Simulation summary

CsCl-type RhGa
functional: PBEsol+DMFT
Sommerfeld coefficient γ: 1.594 mJ/(mol K²)

orthorhombic FeB4
functional: PBEsol+DMFT
Sommerfeld coefficient γ: 5.020 mJ/(mol K²)
lab value: Sommerfeld coefficient = 10.2 mJ/(mol K²) (from the specific heat)

CaTi2O4 [Cmcm], +4.5% shear strain between [100] and [001]
functional: PBEsol+DMFT
Sommerfeld coefficient γ: 10.927 mJ/(mol K²)

TiCo2P2 [P-3m1, #164], (11-20) surface plane, 5.4 Å slab
functional: PBEsol+DMFT
Sommerfeld coefficient γ: 24.185 mJ/(mol K²)

RhCo5 [P-62m, #189]
functional: PBEsol+DMFT
Sommerfeld coefficient γ: 81.12 mJ/(mol K²)

Fe2AlSi [P4/mmm, #123], (110) surface plane, 7.9 Å slab
functional: PBEsol+DMFT
Sommerfeld coefficient γ: 23.028 mJ/(mol K²)

MnGa4 [Im-3m]
functional: PBEsol+DMFT
remark: not the ground state
Sommerfeld coefficient γ: 18.960 mJ/(mol K²)
lab value: Sommerfeld coefficient = 9.15 mJ/(mol K²) (at low temperatures, by relaxation calorimetry, on several crystals glued together)

V4In2CN [P-3m1]
functional: PBEsol+DMFT
Sommerfeld coefficient γ: 17.312 mJ/(mol K²)

CoNiAgCu [Pmm2, #25]
functional: PBEsol+DMFT
Sommerfeld coefficient γ: 113.76 mJ/(mol K²)

Nb2SiSSe [P3m1, #156]
functional: PBEsol+DMFT
Sommerfeld coefficient γ: 4.780 mJ/(mol K²)

TaMoCuPt [Pmmm, #47]
functional: PBEsol+DMFT
Sommerfeld coefficient γ: 11.108 mJ/(mol K²)

CoNiCu4 [P2/m, #10]
functional: PBEsol+DMFT
Sommerfeld coefficient γ: 68.22 mJ/(mol K²)

ZrTiSi [P4/nmm, #129]
functional: PBEsol+DMFT
Sommerfeld coefficient γ: 5.124 mJ/(mol K²)

Y3CoGaS7 [P6_3, #173]
functional: PBEsol+DMFT
Sommerfeld coefficient γ: 36.89 mJ/(mol K²)

VSe2 [R3m, #160], 3 GPa
functional: PBEsol+DMFT
Sommerfeld coefficient γ: 13.281 mJ/(mol K²)

TiNb2Ge6 [C222, #21], (001) surface plane, 6.8 Å slab
functional: PBEsol+DMFT
Sommerfeld coefficient γ: 22.284 mJ/(mol K²)